Simulation summary

At the r2SCAN level, Sr5In2Al3Sn (P-6m2) shows an imaginary part of the interband dielectric function at 0.5 eV of 20, an imaginary part of the interband dielectric function at 0.75 eV of 18, an imaginary part of the interband dielectric function at 1 eV of 24, an imaginary part of the interband dielectric function at 1.25 eV of 30, an imaginary part of the interband dielectric function at 1.5 eV of 28 and an imaginary part of the interband dielectric function at 2 eV of 19. According to r²SCAN with HSE06 band edges, an oxygen vacancy in Na₅Pr₄Si₄O₁₆F (I4̄, No. 82) (site 8g at 0.2 0.77 0.05) (remark: further charges may be stable) has a photoluminescence linewidth at 300 K for recombination of a valence-band hole with the defect in charge state 0 of 0.76 eV. According to r²SCAN+rVV10 with HSE06 band edges, I-42d AgAlS2(101) on Pm-3m SrZrO3(100) has a valence band step from SrZrO₃ to AgAlS₂ of 1.35 eV and a conduction band step from SrZrO₃ to AgAlS₂ of -0.30 eV. According to r2SCAN, ZrAl₂Si (Cmcm, No. 63) has a colour parameter L* of 84, a color coordinate a* of 0.00, a colour coordinate b* of 3 and a chroma C* of 3. At the HSE06 level, MgCdO₂ (R3̄m, No. 166) shows a calculated minimum vertical gap between the valence and conduction bands of 3.42 eV and a bandgap calculated with spin–orbit coupling (SOC) of 2.93 eV. At the AM05 level, Cu3Sn (P63/mmc) (+1.5% shear strain between [1-100] and [11-20]) shows a calculated band gap E_g of 0.0 eV. When unstrained Cu3Sn (Cmcm) is measured, the band gap is 0 eV (metallic, no gap). At the r²SCAN+rVV10 level, TlMgAuSe₂ (P2/c, No. 13) shows a shortest Au–Se distance of 2.43 Å, a shortest Mg–Se distance of 2.62 Å and a shortest Tl–Se distance of 3.32 Å. According to r²SCAN+rVV10, Sc₂GeSe₄ (Fd3̄m, No. 227) has a shortest Ge–Se distance of 2.63 Å and a shortest Sc–Se distance of 2.71 Å.